At the HSE06 hybrid DFT level, monoclinic U2MgK2Te6 [C2/m] shows a calculated direct band gap of 1.42 eV.
According to HSE06 hybrid DFT, rhombohedral CaLi4As2 [R-3m] has a calculated direct band gap of 2.44 eV and a bandgap calculated with spin–orbit coupling (SOC) of 1.46 eV.
At the HSE06 hybrid DFT level, Be4Pd2Se5S [P-4m2] shows a calculated direct band gap of 1.72 eV and a bandgap calculated with spin–orbit coupling (SOC) of 1.31 eV.
At the HSE06 hybrid DFT level, monoclinic NpAc2Cs2S6 [C2/m] shows a calculated direct band gap of 2.82 eV.
At the HSE06 hybrid DFT level, trigonal FrInSe2O8 [P-3] shows a calculated direct band gap of 5.13 eV, a bandgap calculated with spin–orbit coupling (SOC) of 4.90 eV and a calculated minimum direct band gap with spin-orbit coupling of 5.08 eV.
According to GW (G₀W₀@r2SCAN), orthorhombic NiMg3O4 [Cmmm] has a calculated direct band gap of 5.68 eV, a bandgap calculated with spin–orbit coupling (SOC) of 5.67 eV, a QP renormalization factor Z_VBM of 0.71 and a quasiparticle weight at the conduction band minimum of 0.70.
At the HSE06 hybrid DFT level, triclinic Cs3P3O2F16 [P-1] shows a calculated direct band gap of 6.63 eV.
At the HSE06 hybrid DFT level, rhombohedral SnInTe [R-3m] shows a calculated direct band gap of 0.35 eV and a bandgap calculated with spin–orbit coupling (SOC) of 0.21 eV.
At the HSE06 hybrid DFT level, triclinic KMg3AlSi3O12H2 [P1] shows a calculated direct band gap of 6.13 eV.
At the HSE06 hybrid DFT level, monoclinic BaSO3 [P21/m] shows a calculated direct band gap of 5.87 eV and a bandgap calculated with spin–orbit coupling (SOC) of 5.85 eV.
According to HSE06 hybrid DFT, monoclinic BaWP2O8 [C2/m] has a calculated direct band gap of 1.78 eV.
At the HSE06 hybrid DFT level, monoclinic (NH4)2Cu(PO3F)2·2H2O [C2/m] shows a calculated direct band gap of 4.34 eV.
According to r2SCAN+U, tetragonal VMnLiO4 [P4122] has a calculated direct band gap of 2.17 eV.
According to HSE06 hybrid DFT, tetragonal RbSi [I41/acd] has a calculated direct band gap of 1.95 eV and a bandgap calculated with spin–orbit coupling (SOC) of 1.73 eV.
According to HSE06 hybrid DFT, trigonal Sr7Na2O8 [P-3m1] has a calculated direct band gap of 4.32 eV.
Measurements on Sm2S3 (orthorhombic, Pnma) find a band gap of 1.71 eV. According to HSE06 hybrid DFT, alpha-Sm2S3 [Pnma] (spin-restricted) (remark: 4f levels left out) has a calculated direct band gap of 1.49 eV.
At the HSE06 hybrid DFT level, rhombohedral Bi4CaBaO8 [R3m] shows a calculated direct band gap of 2.62 eV, a bandgap calculated with spin–orbit coupling (SOC) of 1.73 eV and a calculated minimum direct band gap with spin-orbit coupling of 2.22 eV.
At the r2SCAN meta-GGA level, triclinic K2U3O20I4 [P-1] shows a calculated direct band gap of 2.36 eV and a bandgap calculated with spin–orbit coupling (SOC) of 1.91 eV.
According to r2SCAN+rVV10, orthorhombic InCdTl2Cl5 [Immm] has a calculated direct band gap of 3.51 eV and a bandgap calculated with spin–orbit coupling (SOC) of 3.16 eV.
According to HSE06 hybrid DFT, BaIrO4 [P-1] has a calculated direct band gap of 1.81 eV.
According to r2SCAN+rVV10, Tl2PuBr2Cl4 [C2/m] has a calculated direct band gap of 1.14 eV and a bandgap calculated with spin–orbit coupling (SOC) of 1.00 eV.
According to HSE06 hybrid DFT, NiAs-type FeO has a calculated direct band gap of 1.17 eV.
In experiments on BaSbO3 (breathing-distorted cubic perovskite, Fm-3m), the smallest direct gap is 2.54 eV (powder, 300 K, diffuse reflectance spectroscopy). According to HSE06 hybrid DFT, BaSbO3 [R-3] has a calculated direct band gap of 2.73 eV, a bandgap calculated with spin–orbit coupling (SOC) of 1.51 eV and a calculated minimum direct band gap with spin-orbit coupling of 2.71 eV.
At the HSE06 hybrid DFT level, monoclinic SnPt2Zr2Ge [Pm] shows a calculated direct band gap of 1.41 eV, a bandgap calculated with spin–orbit coupling (SOC) of 1.27 eV and a calculated minimum direct band gap with spin-orbit coupling of 1.27 eV.
According to HSE06 hybrid DFT, Cd3CoCl8 [R-3m] has a calculated direct band gap of 4.41 eV.
According to r2SCAN+rVV10, triclinic AsO2 [P-1] has a calculated direct band gap of 3.93 eV.
Measurements on BiSI (Pnma) find a smallest direct gap of 1.63 eV (room-temperature photoluminescence peak). At the DD-RSH-CAM with spin-orbit coupling level, demicheleite-(I) (BiSI) (structure from r2SCAN with the rVV10 vdW correction) shows a calculated direct band gap of 1.93 eV.
At the HSE06 hybrid DFT level, MgCr2O(PO4)2 [Pnma] shows a calculated direct band gap of 3.98 eV.
According to HSE06 hybrid DFT, ZnCrAsO6 [P42nm] has a calculated direct band gap of 1.25 eV.
Measurements on UO3 (P21) find a band gap of 2.17 eV (experimental value quoted from Idriss). Measurements on UO3 (monoclinic) find a density of 8.25 g/cm³. According to HSE06 hybrid DFT, tetragonal UO3 [P4/mbm] has a calculated direct band gap of 3.94 eV and a crystal density of 6.53 g/cm^3.
At the HSE06 hybrid DFT level, Mg3In2Si3O12 [Pnma] shows a calculated direct band gap of 5.47 eV.
In the lab, Bi2OS2 (tetragonal layered, CeOBiS2 type, P4/nmm) shows a band gap of 0.99 eV (powder, diffuse reflectance). According to HSE06 hybrid DFT, monoclinic Bi2OS2 [C2/m] has a calculated direct band gap of 2.15 eV.